Calculated properties

At the PET-MAD-S 1.6 (machine-learned potential) level, Ca3SbCl3 in #221 shows a min. optical phonon freq. at Γ (imag. as negative) of 60.81 cm-1.
According to PBE+D3(BJ), a sheet of SbBr3 in C2/m (2 layers) has a cleavage energy Ecl of 0.18 J/m^2.
According to a hybrid's calculation of manganese's light (HSE06 ΔSCF on r²SCAN+U's structure, scaled to measurement), CsCaZrF7 in Cmcm has a Mn²⁺ emission energy of 2.38 eV.
According to r²SCAN+U, CuMn2O4 in #74 has a formation energy from the elements of -1.65 eV atom⁻¹.